DFT results

Compound  Space group  Case  Functional  Remark  Result  experimental value
VNa8P4  No. 227  -  r2SCAN  -  site-resolved magnetic moment (V) 1.06 μB; site-resolved magnetic moment (P) -0.05 μB  -
Sn3In3Y10(0001) surface  No. 189  top layer a half-occupied layer of Y, then Y3Sn3  r2SCAN  -  vacuum work function 2.67 eV  -
Fe2YGeSi  No. 107  -  r2SCAN  -  site-resolved magnetic moment (Fe) 2.67 μB; site-resolved magnetic moment (Ge) -0.05 μB; site-resolved magnetic moment (Si) -0.06 μB  -
La2O  No. 123  -  r2SCAN  -  absolute Raman efficiency of the dominant peak 0 ×10⁻⁹ per cm per sr; combined scattering efficiency of all Raman-active modes 0 ×10⁻⁹ per cm per sr  -
La5Pd5Cu2  C2/m  -  r2SCAN  -  absorption cross section per unit volume of a small sphere in water from 400 to 700 nm 19 μm²/μm³; absorption cross section per unit volume of a small sphere in water from 700 to 1350 nm 6.7 μm²/μm³  -
zinc-blende silicon carbide  -  substitutional O on the C site  r2SCAN  -  (2+/+) level relative to the valence band maximum 1.44 eV; (+/0) level relative to the valence band maximum 1.74 eV  -
BaTiO3/NaTaO3 on NaTaO3(001)  -  -  a dielectric-dependent hybrid+SOC  this method failed a lab check: barrier for electrons  CBO (NaTaO3 − BaTiO3) 0.552 eV  -
α-lithium orthoborate  -  substitutional Ge on the B site  r2SCAN with HSE06 band edges  further charges may be stable  zero-phonon line (ZPL) for hole capture at q = -1 4.02 eV; structural relaxation energy after a defect of charge -1 captures a hole 1.45 eV; avg. phonon energy (h⁺ capture at q = -1) 73 meV; lower bound on the HR factor for hole capture at charge -1 19.9; luminescence peak if a centre of charge -1 captures a hole radiatively 2.56 eV  -
SrHOBr(010) surface  No. 12  10.6 Å slab  HISS  doubtful: it includes the strain energy of another functional's geometry  γ_surf 0.41 J/m²  -
L11 CuAu  -  -  LAK  -  volume 16.0 Å³/atom  CuAu (P4/mmm): volume 14.39 Å³/atom (diffraction)
RbAg3GeS4  P21/m  -  r2SCAN+rVV10  -  energy above the convex hull 52 meV atom⁻¹; E_coh 3.45 eV/atom; D_calc 4.59 g/cc  -
InGa2BAsP3  Cm  -  HSE06  -  calculated band gap Eg 0.94 eV  -
Ni3Co4(12-31) surface  No. 176  -  r2SCAN+rVV10  -  vacuum work function 4.86 eV  -
LaPdGe2  Immm  -  r2SCAN  -  volume 21.0 Å³/atom  -
Co5Ta4As5  No. 82  substitutional Sn on the As site, at (x, y, z) = (0.09, 0.21, 0.75), Wyckoff 8g  r2SCAN with HSE06 band edges  further charges may be stable  zero-phonon line (ZPL) for hole capture at q = -1 0.95 eV; structural relaxation energy after a defect of charge -1 captures a hole 0.25 eV; avg. phonon energy (h⁺ capture at q = -1) 27 meV; lower bound on the HR factor for hole capture at charge -1 9.2; classical hole capture barrier (q = -1) 0.48 eV; luminescence peak if a centre of charge -1 captures a hole radiatively 0.70 eV  -
Na2NiCl2F2  C2/m  -  r2SCAN+U  -  principal EFG component Vzz at the F site 7.18 ×10²¹ V/m²; (Vxx − Vyy)/Vzz at the F site 0.05  -
RhNaS2  No. 164  -  SevenNet-0 (machine-learned potential)  -  elastic stiffness coefficient c44 17.23 GPa; νH 0.346; longitudinal wave velocity of the polycrystalline aggregate 4.678 km/s; aggregate shear-wave velocity VS 2.271 km/s; elastic Debye temperature θD 287.7 K  -
zirconium silicon sulfide  No. 129  -  r2SCAN+SOC  The undoped crystal's own electrons and holes change the coefficient by 10 μV/K or more up to 10²⁰ per cm³ at 300 K, up to 10²¹ at 600 K and up to 10²¹ at 900 K, and the second set's often at heavier doping and lower temperature too. Those values hang on the overlap, and on giving electrons and holes the same relaxation time. r2SCAN can close a real gap  undoped a-axis Seebeck coefficient at 600 K 18 μV/K; undoped a-axis Seebeck coefficient at 900 K 24 μV/K; intrinsic Scc(900 K) -43 μV/K  -
PuHgTlBr6  No. 163  -  r2SCAN+U  -  energy above the convex hull 47 meV atom⁻¹; D_calc 5.56 g/cc  -
CsHoCoSe3  Cmcm  at 600 K  r2SCAN+rVV10  -  ω at 50% κph accumulation 40 cm⁻¹; ω at 90% κph accumulation 102 cm⁻¹  -
NpCdCa2O6  No. 146  -  r2SCAN  -  energy above the convex hull 30 meV atom⁻¹; E_coh 5.53 eV/atom; D_calc 6.12 g/cc; formation energy E_f calculated with spin–orbit coupling (SOC) -2.892 eV/atom  -
ZnPd3Sr2  No. 194  -  r2SCAN  -  plasma frequency 3.35 eV; rms electron group velocity at EF 4.68 ×10⁵ m/s; product of electrical resistivity ρ and carrier mean free path λ 23.8 ×10⁻¹⁶ Ω m²; ωp,min 3.27 eV; plasma frequency along the direction where it is highest 3.52 eV; ρ0λ along the best axis 21.3 ×10⁻¹⁶ Ω m²  -
BiSrO3  No. 14  -  r2SCAN  doubtful  mh* (harmonic average over directions) 0.916 m_e  -
SnCaBa2S4  No. 10  -  r2SCAN+rVV10  -  incompressibility 53 GPa  -